Calculated properties

With DD-RSH-CAM with spin-orbit coupling, we obtain for Na₂ZnGeS₄ (space group No. 7) a theoretical band gap of 4.74 eV.
Calculations on vacancy-ordered double perovskite cesium tellurium iodide (+2.4% biaxial strain in the (001) plane, other dimensions held) with SCAN yield a theoretical band gap of 1.50 eV. When unstrained Cs2TeI6 (Fm-3m) is measured, the optical gap is 1.59 eV (UV-vis reflectance).
Calculations on zinc germanium nitride (space group No. 166) (+1% biaxial strain in the (0001) plane) with PBEsol yield a theoretical band gap of 0.67 eV. Measurements on unstrained ZnGeN2 (Pna21) find a band gap of 3.2 eV (powder, diffuse reflectance at room temperature).
Calculations on Hg₃TiTcO₃F₇ (space group No. 7) with HSE06 yield a theoretical band gap of 2.25 eV.
With r2SCAN+U, we obtain for KMn₂O₄ (space group No. 11) a theoretical band gap of 1.36 eV.
With r2SCAN+rVV10, we obtain for rubidium tetrafluoroaluminate (space group No. 123) a theoretical band gap of 8.05 eV.
Calculations on MgZnSeS (space group No. 156) with DD-RSH-CAM with spin-orbit coupling yield a theoretical band gap of 3.85 eV.
With HSE06@PBE, we obtain for HfZr₂O₆ (space group No. 164) (at 8 GPa) a theoretical band gap of 5.48 eV.